First-principles data

tetragonal La<sub>2</sub>NiO<sub>4</sub> (I4/mmm), transition: Néel
functional: r2SCAN linear response, Monte Carlo
linear-response Néel temperature T<sub>N</sub>: 264 K
lab value: La2NiO4 (Cmce): Néel temperature 320 K (roughly, in a field of 1 T, by SQUID magnetometry, on a single crystal)

cubic Pr<sub>2</sub>WN<sub>4</sub> (Fd-3m)
functional: r2SCAN
formation energy per atom: -0.99 eV per atom

orthorhombic CaBi<sub>2</sub>Te<sub>2</sub>S<sub>2</sub> (Pnma)
functional: rev-vdW-DF2
density: 6.45 g/cm3
energy above the convex hull of competing phases: 146 meV atom⁻¹

TaP (P-6m2)
functional: PBEsol
remark: doubtful
resistivity ρ at 300 K: 18.2 micro-ohm cm
lab value: TaP (I41md): resistivity 77.98 μΩ cm (single crystal, in the basal plane, 300 K, dc transport in a PPMS)

tetragonal MgHgS<sub>2</sub> (P-4m2), uniaxial ε_[001] = -3%, ε<sub>⊥</sub> = 0
functional: revPBE
average electron effective mass: 0.18 m0

Li2SnS3 (C2/c)
functional: HSE06+D3
formation energy per atom: -1.09 eV per atom

Na2SrHgSb2 (P3m1)
functional: HSE06
calculated VBM–CBM gap: 0.00 eV

EuAgAs (P63/mmc)
functional: PBE
magnetization M: 2.33 μ_B/atom
lab value: saturation moment per atom 2.217 μB (single crystal, in a saturating field, in the basal plane, 2 K, dc magnetization at 9 T)

orthorhombic CaCdHf<sub>2</sub>O<sub>6</sub> (Pmn2<sub>1</sub>)
functional: r2SCAN
calculated VBM–CBM gap: 3.93 eV

rock salt potassium iodide
functional: r2SCAN+rVV10
calculated minimum direct band gap: 4.564 eV
lab value: band gap 6.0 eV (rocksalt)

trigonal Ca<sub>2</sub>SnI<sub>6</sub> (P-3m1)
functional: HSE06
calculated smallest valence-to-conduction band separation at the same k-point: 2.84 eV

orthorhombic BaRhSi (Pnma)
functional: r2SCAN
average C<sub>abs</sub>/V of a small sphere in water (λ = 400–700 nm): 19.7 μm² per μm³

monoclinic BaCrO<sub>3</sub> (Cc)
functional: r2SCAN+U+rVV10
formation energy per atom: -2.59 eV per atom

zinc telluride (ZnTe), -1% (001) biaxial strain
functional: PET-OMAD-S (machine-learned potential)
elastic strain energy: 1.156 meV atom⁻¹
average in-plane stress (tensile positive): -0.664 GPa

K3CoO4 (C2/m)
functional: r2SCAN+U
formation energy per atom: -1.32 eV per atom

hexagonal BaBe<sub>3</sub>O<sub>4</sub> (P6<sub>3</sub>22)
functional: r2SCAN
calculated smallest valence-to-conduction band separation at the same k-point: 4.83 eV

orthorhombic Rh<sub>4</sub>InAs<sub>3</sub> (Imm2)
functional: r2SCAN
density: 9.50 g/cm3
energy above the convex hull of competing phases: -3 meV atom⁻¹
cohesive energy per atom: 4.64 eV per atom
N(E<sub>F</sub>): 0.24 per eV per atom

Hf2Pd (I4/mmm)
functional: PBEsol
wavenumber of the lowest-lying optical phonon at the Brillouin zone centre (negative if imaginary): 116.3 cm⁻¹
phonon-limited in-plane resistivity ρ<sub>ab</sub> at room temperature: 14.91 micro-ohm cm
phonon resistivity ρ<sub>ph</sub> parallel to c at room temperature: 16.90 micro-ohm cm
electron-phonon mass enhancement parameter λ: 0.325
electron mean free path (EMFP) at room temperature: 8.913 nm

orthorhombic BaMn<sub>2</sub>O<sub>3</sub> (Immm), transition: Néel
functional: PBE force theorem
paramagnetic Curie temperature θ<sub>p</sub> (force theorem): -1017 K
spin-wave bandwidth (magnetic force theorem): 104 meV
speed of spin waves within the force-theorem approach: 38.0 km s⁻¹

CsLuO2 (P63/mmc)
functional: HSE06
calculated smallest valence-to-conduction band separation at the same k-point: 4.44 eV

tetragonal TiAgCuW (P4mm)
functional: PBEsol
ρ<sub>0λ</sub> within the basal plane: 7.495 10⁻¹⁶ Ω m²
ρ × λ parallel to the c axis: 18.13 10⁻¹⁶ Ω m²

cubic Li<sub>2</sub>BiFe<sub>3</sub>O<sub>8</sub> (P4<sub>3</sub>32), compare: mixture
functional: LDA
calculated LDA band gap: 0.00 eV

tetragonal Al<sub>2</sub>NP (P-4m2)
functional: LDA
C<sub>33</sub>: 169.2 GPa
C<sub>44</sub>: 87.65 GPa
VRH Poisson's ratio: 0.292
H<sub>V</sub> (empirical estimate): 9.480 GPa
isotropic aggregate V<sub>P</sub>: 8.673 km s⁻¹
isotropic aggregate V<sub>S</sub>: 4.699 km s⁻¹

KLaH3 (P4/nmm)
functional: PBE
cell volume per atom: 16.8 A^3/atom